Experiment gives Rb (Im-3m) at ambient pressure a band gap of 0 eV (a metal, no gap). elemental rubidium (Im3̄m, cubic) (at 1.5 GPa) was studied in PBE, where its computed bandgap energy equals 0.00 eV.

Measurements on unstrained SrSe (NaCl type, Fm-3m) find an optical gap of 3.73 eV (300 K, absorption edge). Within revPBE, rock-salt strontium monoselenide (Fm3̄m, cubic) (uniaxial strain ε = -2.4% along [110]) is found to have a computed bandgap energy of 2.28 eV.